DFT results

We ran r²SCAN on Sr2Pd4Zn3Ga [P-4m2] and found that its computed bandgap energy is 0.0 eV. When BaNiSn [Pnma] is calculated with HSE, the computed bandgap energy is 0.0 eV. When Ca8Gd15AuO32 [C2/m] is calculated with HSE, the computed bandgap energy is 3.2 eV. We ran HSE on Pb2SiS4 [P21/c] and found that its computed bandgap energy is 3.0 eV. When monoclinic ZrTe2O6 [P2_1/c] is calculated with DD-r²SCANH with spin-orbit coupling, the computed bandgap energy is 6.1 eV. We ran r²SCAN on SbO2 [Cm] (no spin) and found that its computed bandgap energy is 2.0 eV. When SbO2 (Pna21) is measured, the band gap is 3.26 eV (powder, UV-vis absorption at room temperature). When monoclinic InBi3S6 [P2_1/m] is calculated with HSE, the computed bandgap energy is 1.8 eV. When monoclinic BaTl2SiS4 [P2_1/c] is calculated with HSE, the computed bandgap energy is 3.1 eV.